DFT results

monoclinic FeBe₂Y₂Si₂O₁₀ [#14]
functional: HSE06
calculated band gap: 4.22 eV

BaSr2PdO5 [Immm]
functional: HSE06
calculated band gap: 1.18 eV

triclinic C₁₂H₁₅CuN₃O₅ [#2]
functional: HSE06
calculated band gap: 4.05 eV

monoclinic B₅As₃Sb₂ [#5], (100) facet, slab thickness = 15.7 Å
functional: LDA
calculated band gap: 0.40 eV

rhombohedral InBi₈Ag₇Cs₁₆Br₄₈ [#146]
functional: HSEsol
calculated band gap: 2.26 eV

rhombohedral Ag₁₅HgAsO₁₆S₃Te₄ [#146]
functional: G0W0 with spin-orbit coupling
calculated band gap: 1.21 eV

Cu2ZrTeSeS [C2/m]
functional: HSE06
calculated band gap: 0.73 eV

Sr2SF2 [P-3m1]
functional: HSE06
calculated band gap: 4.62 eV

trigonal Al₂Ga₂NP₃ [#156]
functional: HSE06
calculated band gap: 0.92 eV

monoclinic PtTa₂Se₂S₄ [#12]
functional: r2SCAN+rVV10
calculated band gap: 0.00 eV

monoclinic AlIn₃Sb₂Te₆ [#12]
functional: LDA
calculated band gap: 0.00 eV

UAs2O6 [P-3m1]
functional: DD-RSH-CAM
calculated band gap: 3.12 eV

Ga4Al2P3As3 [Pm], +3.6% uniaxial strain along [100]
functional: PBEsol
calculated band gap: 0.88 eV

BaY2O4 [Pnma]
functional: HSE06
calculated band gap: 4.84 eV

orthorhombic GaSrCsS₃ [#63]
functional: HSE06
calculated band gap: 2.83 eV

LaZrSbO6 [P-31c]
functional: r2SCAN
calculated band gap: 4.30 eV

rhombohedral Al₂In₃P₂Sb₃ [#160], +1.5% [11̄00] uniaxial strain
functional: HSE06
calculated band gap: 0.00 eV

orthorhombic AlB₂N₃ [#44]
functional: optB88-vdW
calculated band gap: 3.29 eV

baddeleyite TiO₂
functional: r2SCAN
calculated band gap: 2.66 eV
experimental value: TiO2 (phase not stated): band gap = 3.05 eV (above 800 K)

monoclinic In₃S₄ [#12]
functional: HSE12s
calculated band gap: 0.00 eV

Mg3N2 [P63/mmc], +1% biaxial strain in the (0001) plane
functional: HSE06
calculated band gap: 2.50 eV
experimental value: unstrained Mg3N2 (Ia-3): band gap = 2.8 eV

β-FeBiO₃, (100) facet, slab thickness = 5.5 Å
functional: HSE06
remark: not the ground state
calculated band gap: 2.38 eV

monoclinic KFe₂HSe₄O₁₂ [#3]
functional: HSE06
calculated band gap: 3.45 eV

LaIr2B2N [I4/mmm], -0.8% uniaxial strain along [001]
functional: LDA
calculated band gap: 0.00 eV